Calculated properties

1. CuInZrSe3 (Cmcm), Zr on Cu's site, in the growth that favours it most: r2SCAN with HSE06 band edges (remark: further charges may be stable) formation energy with Fermi level in mid gap 1.31 eV
2. BaGa4Te7 (No. 31): r2SCAN+rVV10 electron density of states mass 1.1 m_e, effective density of conduction states at 300 K 2.8e+19 per cm³, distance to the next conduction band 0.30 eV, hole mass 0.76 m_e, hole density of states mass 1.7 m_e, effective density of valence states at 300 K 5.6e+19 per cm³
3. Y3Co3Si7 (No. 38): r2SCAN elastic constant (C11) 211 GPa, elastic constant (C12) 76.3 GPa, elastic constant (C13) 89.3 GPa, elastic constant (C22) 227 GPa, elastic constant (C23) 98.3 GPa, elastic constant (C33) 239 GPa
4. SrMn2CrF8 (Cmmm): HSE06 sizes of the largest moments within atomic spheres (Mn) 4.27 μB, sizes of the largest moments within atomic spheres (Cr) 3.18 μB
5. MnFe14Co (No. 65), uniaxial strain ε = -1% along [100]: PBEsol longest distance from Mn to its first shell of neighbours 2.412 Å, mean transverse strain 0.345 %
6. C4H18Cl4MnN8O4 (P21/c): r2SCAN+rVV10 magnetisation 0.15 T
7. InP–Sc2O3 interface: r2SCAN with hybrid band edges (remark: a learned potential made the glass; this method failed its lab check) electron barrier 2.495 eV, hole barrier 1.953 eV
8. Tl2TcI2Cl4 (C2/m): r2SCAN+rVV10 shifted to the HSE06 gap refractive index at long wavelengths 2.36, electronic permittivity 5.57, refractive index at 589 nm 2.68, birefringence at long wavelengths 0.118, birefringence at 589 nm 0.283, onset of direct absorption at 1 per μm 2.29 eV
9. InGa4AlAs6 (Pm), neutral In vacancy, 48-atom cell: r2SCAN calculated widest gap near the Fermi level 0.649 eV, calculated gap between filled and empty levels 0.000 eV
10. Ba2LaRuO6 (No. 2), (100) biaxial strain, ε∥ = +1%, ε⊥ = 0: HSE06 (remark: not the ground state) lowest optical phonon at the zone centre (negative if imaginary) 49.83 cm⁻¹
11. Ba4CuAuAs2 (No. 123): PBEsol volume 30.2 Å³/atom
12. CaPb2SnS4 (No. 10): r2SCAN+rVV10 mean electron mass 0.16 m_e
13. Hf3Ni8Cu (No. 160): r2SCAN mean Bader basin volume (Hf) 13.2 Å³, mean Bader basin volume (Ni) 12.7 Å³, mean Bader basin volume (Cu) 13.3 Å³
14. spinel cadmium indate: HSE06 energy of formation -1.50 eV/atom
15. SrY2H8 (No. 123): SOGGA volume 14.3 Å³/atom
16. (001)-oriented Bi2S6O21 surface (No. 2), outermost layer O, subsurface O and S: r2SCAN surface energy 0.11 J/m2
17. Hf3CoN (No. 63): r2SCAN log moment slope with log volume 2.83, hydrostatic bulk modulus 179 GPa
18. KY14Zr7Ni14Si14Cl14 (No. 147): r2SCAN+rVV10 density 4.36 g/cm³, energy above competing phases -6 meV/atom, cohesive energy 5.45 eV/atom, states at Fermi level 0.37 per eV per atom
19. Zn2SnHfO6 (No. 146): SevenNet-l3i5 (machine-learned potential) (remark: without LO-TO splitting) top optical phonon 698 cm-1
20. TiPd2Pt (No. 63): r2SCAN calculated band gap with spin-orbit coupling 0.00 eV
21. HfMoSn2Se8 (No. 12), (010) in-plane biaxial strain of -2.25%: r2SCAN-L density of states within about 0.4 eV of the Fermi level 0.497 states/eV per atom, largest spin moment on one atom 0.020 μB
22. Mn2C (No. 140): rSCAN density of states within about 0.2 eV of the Fermi level 0.584 states/eV per atom, spin polarisation near the Fermi level 16.82 %, largest spin moment on one atom 2.691 μB
23. BaCaAlF7 (No. 13): a hybrid's calculation of manganese's light (HSE06 ΔSCF on r2SCAN+U's structure, scaled to measurement) energy of Mn²⁺'s emission 2.328 eV
24. Sc3Cu (No. 71): r2SCAN energy of formation -0.08 eV/atom